crystal & symmetry & system & measured & theory & remark & result \\
\hline
MgZrNi & Fmmm & - & - & r²SCAN & the magnetic order is undecided & largest atomic magnetic moment 0.18 μ_B; saturation magnetisation μ_0M_s 0.08 T; Fermi-level spin polarization magnitude 12 %; magnetic energy difference ΔE = E_other − EFM (lowest-energy other order) 1 meV per magnetic atom \\
Ni7Ag & Fm-3m & neutral Ni vacancy (next to 2 Ag and 10 Ni), 32-atom cell, Ni-rich & - & PET-OMat-S (machine-learned potential) & - & E_f 1.24 eV \\
hexagonal CsSnAs & No. 186 & - & - & PBEsol & doubtful & low-frequency dielectric constant 14.2 \\
tetragonal RhCuAl2 & No. 123 & - & - & PET-OMat-S (machine-learned potential) & without LO-TO splitting & highest optical phonon frequency at Γ 344 cm-1 \\
tetragonal HfTi2N3 & No. 139 & - & - & PBEsol & - & wavenumber of the lowest-lying optical phonon at the Brillouin zone centre (negative if imaginary) 162.2 cm-1; phonon-limited in-plane resistivity ρab at 300 K 19.60 μΩ cm; c-axis resistivity due to electron-phonon scattering at 300 K 44.55 μΩ cm; λ 0.760; average distance an electron travels between collisions at 300 K 3.625 nm \\
LuMoCS & Pmmn & - & - & PBE & - & E_form -0.82 eV atom⁻¹ \\
monoclinic AgLiH2O2 & No. 6 & at a pressure of 12 GPa & - & PBEsol & - & cell volume per atom 8.3 Å³/atom \\
lonsdaleite silicon & - & biaxially strained by +1% in the (0001) plane & unstrained Si (Fd-3m): volume 20.02 Å³/atom (300 K, diffraction) & spline MEAM (force field) & - & cell volume per atom 20.4 Å³/atom \\
orthorhombic Cs3RbTe2 & No. 26 & - & - & HSE06 & - & computed smallest direct gap 2.58 eV \\
TiTaC & P3m1 & - & - & r2SCAN+SOC & - & D(E) averaged from about 0.2 eV below to about 0.2 eV above EF 0.869 states/eV per atom; mean Fermi speed 2.896 10⁵ m/s \\
rhombohedral Ti2SnN & No. 166 & - & - & r²SCAN & - & theoretical density 6.46 g/cc; cohesive energy (E_coh) 5.48 eV atom⁻¹; DOS at the Fermi level 0.63 per eV per atom \\
hexagonal CoRh & No. 187 & - & - & r²SCAN & - & largest atomic magnetic moment 2.18 μ_B; saturation magnetisation μ_0M_s 1.27 T; Fermi-level spin polarization magnitude 50 %; magnetic energy difference ΔE = E_other − EFM (lowest-energy other order) 62.8 meV per magnetic atom \\
orthorhombic FeIr3 & No. 65 & - & - & r²SCAN & - & computed band-gap energy 0.00 eV \\
monoclinic KSbSe2 & No. 15 & - & - & optB86b-vdW & - & total magnetic moment per atom 0.00 Bohr magnetons per atom \\
trigonal YAlN2 & No. 156 & biaxially strained by -3% in the (0001) plane & - & PBEsol & - & cell volume per atom 13.7 Å³/atom \\
rhombohedral BaCu2Ga & No. 166 & - & - & isotropic Eliashberg theory in PBEsol & - & Tc (isotropic Migdal–Eliashberg) 1.0 K \\